LaHfBiO6 (P312); r2SCAN; C33 135.7 GPa; C44 56.09 GPa; ν_VRH 0.324; aggregate compressional wave velocity V_P 5.061 km/s; S-wave velocity of the polycrystalline material 2.581 km/s; θ_D from elastic constants 348.4 K
Ti3Ag2Al (P4/mmm); r2SCAN; C33 173.7 GPa; C44 80.49 GPa; ν_VRH 0.333; aggregate compressional wave velocity V_P 5.308 km/s; S-wave velocity of the polycrystalline material 2.658 km/s; θ_D from elastic constants 348.5 K
In3PtAu2 (P4/mmm); LDA; C33 169.2 GPa; C44 34.15 GPa; ν_VRH 0.428; aggregate compressional wave velocity V_P 3.378 km/s; S-wave velocity of the polycrystalline material 1.199 km/s; θ_D from elastic constants 153.2 K
CoPd3Sn4 (#164), on the lattice of CoCu3Sn4; PBEsol; C33 348.0 GPa; C44 83.09 GPa; ν_VRH 0.370; aggregate compressional wave velocity V_P 4.910 km/s; S-wave velocity of the polycrystalline material 2.227 km/s; θ_D from elastic constants 286.7 K
Cd2Al2Se5 (#164); LDA; C33 54.73 GPa; C44 13.50 GPa; ν_VRH 0.301
Ti5V7 (P-3m1); PBEsol; C33 181.9 GPa; C44 5.27 GPa; ν_VRH 0.471; aggregate compressional wave velocity V_P 5.360 km/s; S-wave velocity of the polycrystalline material 1.244 km/s; θ_D from elastic constants 173.1 K
HgGaBr (#156); rev-vdW-DF2; C33 16.59 GPa; C44 11.39 GPa; ν_VRH 0.327; aggregate compressional wave velocity V_P 1.943 km/s; S-wave velocity of the polycrystalline material 0.985 km/s; θ_D from elastic constants 105.9 K
Ta2AlC MAX phase (P63/mmc); PBE0; C33 363 GPa; C44 161 GPa; C66 78.5 GPa
fluorite-type strontium chloride (#225); rVV10; C33 74.2 GPa; C44 9.6 GPa; C66 9.6 GPa [experiment: C44 9.72 GPa (195 K, ultrasonic pulse echo)]
Li7Ni2 (#162); LDA; C33 79.24 GPa; C44 7.37 GPa; ν_VRH 0.383; aggregate compressional wave velocity V_P 4.740 km/s; S-wave velocity of the polycrystalline material 2.064 km/s; θ_D from elastic constants 294.9 K
Ti8MgPdZn2 (#139); PBEsol; C33 137.6 GPa; C44 84.12 GPa; ν_VRH 0.335; aggregate compressional wave velocity V_P 5.622 km/s; S-wave velocity of the polycrystalline material 2.801 km/s; θ_D from elastic constants 370.4 K
paraelectric SbSI (Pnma); optB86b-vdW; C33 30.6 GPa; C44 22.0 GPa
scheelite-type PbWO4 (I41/a); PBE+D3 (remark: D3 may have made this false); C33 83.9 GPa; C44 24.5 GPa; C66 37.7 GPa
Y3AgAl3Ge2 (#189); PBEsol; C33 163.9 GPa; C44 75.20 GPa; ν_VRH 0.256; aggregate compressional wave velocity V_P 5.302 km/s; S-wave velocity of the polycrystalline material 3.035 km/s; θ_D from elastic constants 370.7 K
orthorhombic indium vanadate; r2SCANh; C33 156 GPa; C44 51.1 GPa; C66 38.0 GPa
SrTiN2 (#166); PBEsol; C33 412.4 GPa; C44 122.8 GPa; ν_VRH 0.219; aggregate compressional wave velocity V_P 7.817 km/s; S-wave velocity of the polycrystalline material 4.691 km/s; θ_D from elastic constants 666.6 K
CaTiNbIr2 (#119); PBEsol; C33 223.5 GPa; C44 42.46 GPa; direction-averaged Drude plasma frequency 3.248 eV; unscreened plasma energy in the basal plane 3.220 eV; c-axis Drude plasma frequency 3.303 eV; (ρλ)_avg over directions 17.52 10⁻¹⁶ Ω m²
hcp yttrium; vdW-DF2; C33 80.0 GPa; C44 23.3 GPa [experiment: C33 76.9 GPa (hcp, single crystal, 300 K), C44 24.7 GPa (α, hcp, single crystal)]